Simulation summary

Crystal & Space group & Case & Method & Calculated direct gap Eg,dir [eV] & measured \\
\hline
rubidium lanthanum thallium selenide RbLa2TlSe4 & P-6m2 & - & r²SCAN & 2.830 & - \\
Ga7AlTe2Se6 & P3m1 & pressure: 4 GPa & HSE06+D3 & 1.657 & - \\
CaZnSbH & R-3m & - & r²SCAN & 1.807 & - \\
Cs2PoI6 & Fm-3m & +1.5% biaxial strain parallel to (110) & HSE12 & 2.807 & - \\
RbLiZnO2 & P3m1 & - & r²SCAN & 2.329 & - \\
Mg2NF & I41/amd & (001) surface, 5.0 Å film & HSE & 2.771 & - \\
lithium zirconate & Cmmm & - & HSE12 & 6.350 & Li2ZrO3 (C2/c): smallest direct gap = 5.5 eV (powder, UV-vis diffuse reflectance) \\
ZrSn2S5Se & P3m1 & - & HSEsol & 1.979 & - \\